{"formula": "SnPbF6", "sg": "No. 148", "xc": "r²SCAN", "average volume per atom [Å³ per atom]": 13.5}
{"formula": "ZnAl2Se4", "sg": "I-4", "experimental value": "volume = 23.58 Å³/atom (diffraction)", "xc": "r²SCAN", "average volume per atom [Å³ per atom]": 24.2}
{"formula": "hexagonal K3Sb", "experimental value": "volume = 42.02 Å³/atom (diffraction)", "xc": "GGA-PBEsol", "average volume per atom [Å³ per atom]": 41.9}
{"formula": "rock-salt CaO", "sg": "Fm-3m", "case": "at 10 GPa", "experimental value": "CaO (Fm-3m) at ambient pressure: volume = 13.92 Å³/atom (300 K, diffraction)", "xc": "PBE+D3(BJ)", "average volume per atom [Å³ per atom]": 12.7}